DFT results

When PtWN2 (P-6m2) is calculated with DFT-r2SCAN, the net moment is 0.00 μB per atom.
When LiScS$_2$ (R$\bar{3}$m) is calculated with GW (G0W0 from PBEsol), the calculated band gap is 2.86 eV.
When RaB2S4 (I422) is calculated with DFT-HSE06, the calculated least direct gap is 3.80 eV.
When NbO$_2$Cl (Ama2) is calculated with optB86b-vdW, the energy of formation is -2.40 eV per atom.
When EuMg$_2$Pd (Cmcm) is calculated with DFT-r2SCAN, the shear modulus is 22.8 GPa and the Young's modulus is 59 GPa.
When AlB2-type MoB$_2$ (at a pressure of 15 GPa) is calculated with DFT (LDA), the volume is 8.1 Å³ per atom. Measurements on MoB2 (P6/mmm) at ambient pressure find a volume of 8.14 Å³/atom (diffraction).
When AuZn (Pm-3m) (on the lattice of CuZn) is calculated with vdW-DF, the density of states within about 0.2 eV of the Fermi level is 0.212 states/eV per atom and the mean Fermi velocity is 15.39 10⁵ m/s.
When Fe2TaGa (Fm-3m) is calculated with DFT-r2SCAN, the largest atomic moment is 1.99 μB, the magnetisation is 0.00 T, the size of the spin polarisation at Fermi level is 0.0 % and the lead of parallel spins over the best other order is -14 meV per magnetic atom.
When KNi$_2$F$_6$ (P4/mmm) is calculated with r2SCAN+U, the density is 3.86 g/cm³, the energy above competing phases is 75 meV/atom and the states at Fermi level is 0.14 per eV per atom.
When NbVP (Pnma) is calculated with DFT-PBE, the density is 6.88 g/cm³, the energy above competing phases is -83 meV/atom, the cohesive energy is 6.20 eV/atom and the states at Fermi level is 0.67 per eV per atom.
When NaCu$_2$Ge (R$\bar{3}$m) is calculated with DFT-PBE, the volume is 20.0 Å³ per atom.
We ran r2SCAN+rVV10 on VPS$_3$ (P$\bar{3}$1m) (orbitals: P S V) and found that its exfoliation energy is 16.6 meV/Å², its share of P s at the top of a free layer's filled states is 0.0 %, its share of P p at the top of a free layer's filled states is 1 %, its share of S s at the top of a free layer's filled states is 0.0 %, its share of S p at the top of a free layer's filled states is 15 % and its share of V s at the top of a free layer's filled states is 1 %.
We ran DFT-PBEsol on Mn2FeCo (P4/mmm) (-1% uniaxial strain along [001]) and found that its net moment is 1.74 μB per atom.
We ran r2SCAN+rVV10 on the (100) CuHgIO$_6$ surface (C2/m) and found that its surface energy is 0.23 J/m².
We ran r2SCAN+rVV10 on CsAg$_3$Se$_2$ (C2/m) and found that its bulk modulus is 36 GPa.
When alpha-CaF$_2$ is calculated with DFT-PBEsol, the lowest optical phonon at the zone centre (negative if imaginary) is 252.9 cm⁻¹, the mean lattice thermal conductivity at 300 K is 9.440 W/(m K) and the mean lattice thermal conductivity at 300 K with a single isotope of each element is 9.485 W/(m K). Experiment gives CaF2 (Fm-3m) a thermal conductivity of 9.7 W/(m K) (Kodak Irtran 3).